Calculated properties

La3AuGa3 in C2/m was studied in DFT-r2SCAN, where its energy above hull (E_hull) equals 47 meV atom⁻¹, its E_coh equals 4.15 eV atom⁻¹, its Fermi-level density of states equals 0.56 per eV per atom, its bare electronic specific heat coefficient γ equals 9.31 mJ/(mol K²), its ρ equals 7.46 g/cc and its energy of formation including the spin-orbit interaction equals -0.770 eV atom⁻¹. Measurements on GaSb (F-43m) find a linear thermal expansion coefficient of 6.35 10⁻⁶/K (300 K, handbook value), a Grüneisen parameter of 0.75 (high-temperature value, thermal expansion), a heat capacity of 48.16 J/(mol K) (sphalerite, 273.2 K) and a standard entropy of 18.48 cal/(mol K) (298 K). zincblende gallium antimonide (GaSb) in F4̄3m, No. 216 was studied in DFT-PBEsol, where its average linear CTE at 300 K equals 6.394 ppm/K, its Grüneisen coefficient at a temperature of 300 K equals 0.722, its CP(T = 300 K) equals 47.78 J/(mol K) and its S(298.15 K) equals 77.48 J/(mol K). TbCoSi3 in I4mm was studied in DFT-r2SCAN, where its energy above hull (E_hull) equals 0.0 meV atom⁻¹, its Fermi-level density of states equals 0.29 per eV per atom, its bare electronic specific heat coefficient γ equals 3.45 mJ/(mol K²) and its ρ equals 6.48 g/cc. Within DFT-r2SCAN, Y₂Ru₅GeB₂ in P4/mbm, No. 127 is found to have an energy above hull (E_hull) of 42 meV atom⁻¹, an E_coh of 6.11 eV atom⁻¹, a Fermi-level density of states of 0.72 per eV per atom, a bare electronic specific heat coefficient γ of 16.9 mJ/(mol K²) and a ρ of 9.26 g/cc. Within DFT-r2SCAN, Ni4FeS4 in I-42m is found to have an energy above hull (E_hull) of 56 meV atom⁻¹, an E_coh of 4.31 eV atom⁻¹, a Fermi-level density of states of 0.60 per eV per atom, a bare electronic specific heat coefficient γ of 12.69 mJ/(mol K²) and a ρ of 5.17 g/cc. Within r2SCAN+rVV10, Ba2ScTaSe6 in R-3m is found to have an energy above hull (E_hull) of 64 meV atom⁻¹, an E_coh of 5.05 eV atom⁻¹, a Fermi-level density of states of 0.018 per eV per atom, a bare electronic specific heat coefficient γ of 0.4 mJ/(mol K²), a ρ of 5.90 g/cc and an energy of formation including the spin-orbit interaction of -1.731 eV atom⁻¹. the lithium thallium osmium oxide LiTlOs₂O₈ in C2/m, No. 12 was studied in DFT-r2SCAN, where its energy above hull (E_hull) equals 47 meV atom⁻¹, its E_coh equals 4.72 eV atom⁻¹, its Fermi-level density of states equals 0.05 per eV per atom, its bare electronic specific heat coefficient γ equals 1.4 mJ/(mol K²), its ρ equals 6.08 g/cc and its energy of formation including the spin-orbit interaction equals -1.154 eV atom⁻¹. Within DFT-r2SCAN, the silver palladium indium oxide AgPdInO₄ in Imma, No. 74 is found to have a constant-volume heat capacity (Cv, 50 K) of 30.1 J/(mol K), a constant-volume heat capacity (Cv, 100 K) of 60.2 J/(mol K), a constant-volume heat capacity (Cv, 200 K) of 109.9 J/(mol K), a constant-volume heat capacity (Cv, 298 K) of 137.9 J/(mol K), a constant-volume heat capacity (Cv, 600 K) of 163.8 J/(mol K) and a constant-volume heat capacity (Cv, 1000 K) of 170.8 J/(mol K). the strontium platinum tin germanide SrPtSn₂Ge in I4mm, No. 107 was studied in DFT-r2SCAN, where its energy above hull (E_hull) equals 0.0 meV atom⁻¹, its E_coh equals 4.23 eV atom⁻¹, its Fermi-level density of states equals 0.26 per eV per atom, its bare electronic specific heat coefficient γ equals 3.05 mJ/(mol K²), its ρ equals 8.14 g/cc and its energy of formation including the spin-orbit interaction equals -0.644 eV atom⁻¹. As measured, SnS (B29, Pnma) at ambient pressure has a heat capacity of 49.3 J/(mol K) (298.15 K). As measured, SnS (Pnma) at ambient pressure has a standard entropy of 77 J/(mol K) (298 K, marked uncertain). As measured, SnS (α, Pnma) at ambient pressure has a linear thermal expansion coefficient of 14.1 10⁻⁶/K (300 K, average over axes). α-tin monosulfide (SnS) (pressure: 4.5 GPa) was studied in PET-OMAD-S (machine-learned potential), where its softest optical mode frequency at q = 0 (negative if unstable) equals 32.04 1/cm, its average linear CTE at 300 K equals 10.37 ppm/K, its Grüneisen coefficient at a temperature of 300 K equals 1.107, its CP(T = 300 K) equals 47.76 J/(mol K) and its S(298.15 K) equals 74.14 J/(mol K). ordered Ba₀.₅Ca₁.₅Ga in Cmmm, No. 65 was studied in DFT-r2SCAN, where its energy above hull (E_hull) equals 157 meV atom⁻¹, its E_coh equals 2.56 eV atom⁻¹, its Fermi-level density of states equals 0.78 per eV per atom, its bare electronic specific heat coefficient γ equals 5.55 mJ/(mol K²) and its ρ equals 3.01 g/cc. Within PBEsol+DMFT, HfVS3Te in P3m1 (+3% biaxial strain in the (0001) plane) is found to have an electronic specific heat coefficient of 57.888 mJ/(mol K²). the strontium nickel copper phosphide Sr₃Ni₄Cu₂P₆ in Immm, No. 71 was studied in DFT-r2SCAN, where its energy above hull (E_hull) equals 45 meV atom⁻¹, its E_coh equals 4.25 eV atom⁻¹, its Fermi-level density of states equals 0.50 per eV per atom, its bare electronic specific heat coefficient γ equals 17.5 mJ/(mol K²) and its ρ equals 5.41 g/cc. Within DFT-r2SCAN, La₂B₈O₁₅ in P2/c, No. 13 is found to have a constant-volume heat capacity (Cv, 50 K) of 30 J/(mol K), a constant-volume heat capacity (Cv, 100 K) of 92 J/(mol K), a constant-volume heat capacity (Cv, 200 K) of 217 J/(mol K), a constant-volume heat capacity (Cv, 298 K) of 325 J/(mol K), a constant-volume heat capacity (Cv, 600 K) of 503 J/(mol K) and a constant-volume heat capacity (Cv, 1000 K) of 572 J/(mol K). LiTbGe in P-62m was studied in DFT-r2SCAN, where its energy above hull (E_hull) equals 0.0 meV atom⁻¹, its Fermi-level density of states equals 0.04 per eV per atom, its bare electronic specific heat coefficient γ equals 0.27 mJ/(mol K²) and its ρ equals 6.43 g/cc. Ta4Mo in I4/mmm was studied in DFT-r2SCAN, where its energy above hull (E_hull) equals 20 meV atom⁻¹, its E_coh equals 7.57 eV atom⁻¹, its Fermi-level density of states equals 1.08 per eV per atom, its bare electronic specific heat coefficient γ equals 12.80 mJ/(mol K²), its ρ equals 15.58 g/cc and its energy of formation including the spin-orbit interaction equals -0.087 eV atom⁻¹. rhodium silicide (RhSi) in P2₁/c, No. 14 was studied in DFT-r2SCAN, where its phonon entropy Sph(50 K) equals 2.4 J/(mol K), its phonon entropy Sph(100 K) equals 11.6 J/(mol K), its phonon entropy Sph(200 K) equals 32.4 J/(mol K), its phonon entropy Sph(298 K) equals 48.8 J/(mol K), its phonon entropy Sph(600 K) equals 81.4 J/(mol K) and its phonon entropy Sph(1000 K) equals 106.4 J/(mol K). Within DFT-r2SCAN, melt-quenched amorphous Mo₄₀Al₂₃Y₂₀Zr₁₇ (at.%) (remark: a learned potential made the glass) is found to have a phonon entropy at 300 K of 4.14 k_B per atom and a ZPE of 31.3 meV atom⁻¹. the Au-Ga compound Au₂Ga in Cmc2₁, No. 36 was studied in DFT-r2SCAN, where its energy above hull (E_hull) equals 20 meV atom⁻¹, its E_coh equals 3.36 eV atom⁻¹, its Fermi-level density of states equals 0.16 per eV per atom, its bare electronic specific heat coefficient γ equals 1.17 mJ/(mol K²), its ρ equals 14.93 g/cc and its energy of formation including the spin-orbit interaction equals -0.142 eV atom⁻¹. Within DFT-r2SCAN, the Mg-Ag-Zn compound Mg₂AgZn₃ in Fmmm, No. 69 is found to have an energy above hull (E_hull) of 62 meV atom⁻¹, an E_coh of 1.90 eV atom⁻¹, a Fermi-level density of states of 0.24 per eV per atom, a bare electronic specific heat coefficient γ of 3.42 mJ/(mol K²) and a ρ of 5.79 g/cc. Within DFT-r2SCAN, the La-Mg-Ag-Zn compound La₄MgAgZn₂ in R3̄m, No. 166 is found to have an energy above hull (E_hull) of 25 meV atom⁻¹, an E_coh of 3.15 eV atom⁻¹, a Fermi-level density of states of 0.95 per eV per atom, a bare electronic specific heat coefficient γ of 17.84 mJ/(mol K²) and a ρ of 6.09 g/cc. Within DFT-r2SCAN, Rh2Pt9Zn in P4/mmm is found to have an energy above hull (E_hull) of 11 meV atom⁻¹, an E_coh of 5.43 eV atom⁻¹, a Fermi-level density of states of 1.28 per eV per atom, a bare electronic specific heat coefficient γ of 36.2 mJ/(mol K²), a ρ of 18.87 g/cc and an energy of formation including the spin-orbit interaction of -0.135 eV atom⁻¹. When SrSiO3 (C2/c) is measured, the heat capacity is 21.16 cal/(mol K) (298 K). cubic perovskite strontium metasilicate (SrSiO3) was studied in a learned potential, harmonic, at constant volume, on a structure that the potential relaxed and DFT didn't, where its harmonic vibrational heat capacity at T = 298 K using a machine-learning force field (MLFF) equals 88.5 J/(mol K). Within DFT-r2SCAN, the Sc-Zr-Zn compound Sc₂Zr₃Zn₃ in Immm, No. 71 is found to have an energy above hull (E_hull) of 57 meV atom⁻¹, an E_coh of 3.92 eV atom⁻¹, a Fermi-level density of states of 0.71 per eV per atom, a bare electronic specific heat coefficient γ of 13.44 mJ/(mol K²) and a ρ of 5.91 g/cc. Within DFT-r2SCAN, the calcium aluminum silicide CaAlSi in I4₁md, No. 109 is found to have an energy above hull (E_hull) of 12 meV atom⁻¹, an E_coh of 3.88 eV atom⁻¹, a Fermi-level density of states of 0.35 per eV per atom, a bare electronic specific heat coefficient γ of 2.46 mJ/(mol K²) and a ρ of 2.39 g/cc. the Ta-Rh compound TaRh₅ in Cmmm, No. 65 was studied in PBEsol+DMFT, where its electronic specific heat coefficient equals 12.372 mJ/(mol K²). CoNi7Si8 in P-1 was studied in r2SCAN, harmonic, where its r²SCAN-calculated S_vib at 298 K equals 357 J/(mol K), its r2SCAN maximum zone-center phonon frequency without the nonanalytic correction equals 423 1/cm, its frequency of the most unstable phonon mode from r2SCAN (negative, or 0 if all modes are stable) equals 0 1/cm, its r2SCAN frequency of the lowest optical mode at Γ (negative values denote imaginary frequencies) equals 125 1/cm, its centre of gravity of the r²SCAN vibrational density of states equals 267 1/cm and its zero-point energy (ZPE) calculated with r2SCAN equals 49.7 meV atom⁻¹. Within r2SCAN+rVV10, the lanthanum telluride La₅Te₇ in C2/m, No. 12 is found to have an energy above hull (E_hull) of 42 meV atom⁻¹, an E_coh of 5.06 eV atom⁻¹, a Fermi-level density of states of 0.17 per eV per atom, a bare electronic specific heat coefficient γ of 4.9 mJ/(mol K²), a ρ of 6.02 g/cc and an energy of formation including the spin-orbit interaction of -1.829 eV atom⁻¹. RuB in P-6m2 was studied in PBEsol+DMFT, where its electronic specific heat coefficient equals 1.380 mJ/(mol K²). In experiments on TiSi2 (Fddd), the heat capacity is 65.5 J/(mol K) (298.15 K). C54 titanium disilicide (TiSi2) in Fddd, No. 70 was studied in r2SCAN, harmonic, at constant volume, where its harmonic heat capacity at 298 K by r2SCAN equals 63.9 J/(mol K). NbSn₃S₂Se₆ in P3m1, No. 156 was studied in PBEsol+DMFT, where its electronic specific heat coefficient equals 10.19 mJ/(mol K²). Within r2SCAN, harmonic, at constant volume, the Zr-Pt compound Zr₅Pt₃ in P6₃/mcm, No. 193 is found to have a harmonic heat capacity at 298 K by r2SCAN of 193.6 J/(mol K).